Calculated properties

crystal	symmetry	case	method	driving force to decompose in water at pH 7 and 1.23 V [eV per atom]	share of its atoms other than O and H that dissolve or leave as gas at pH 7 and 1.23 V [%]	volume of the solids with oxygen that it turns into at pH 7 and 1.23 V, over its own
ZnCuLi₄Si₂	P4̄m2	pH: 7	a Pourbaix diagram (r²SCAN, with tabulated energies of ions and oxides)	4.66	88	0.2
CuSr	P6₃/mmc	pH: 7	a Pourbaix diagram	4.45	50	0.4
CaWO4	I41/a	pH: 7	a Pourbaix diagram (r²SCAN, with tabulated energies of ions and oxides)	0.03	100	0.0
germanium(IV) oxide (GeO₂)	Pmn2₁	pH: 7	a Pourbaix diagram (r²SCAN, with tabulated energies of ions and oxides)	0.05	100	0.0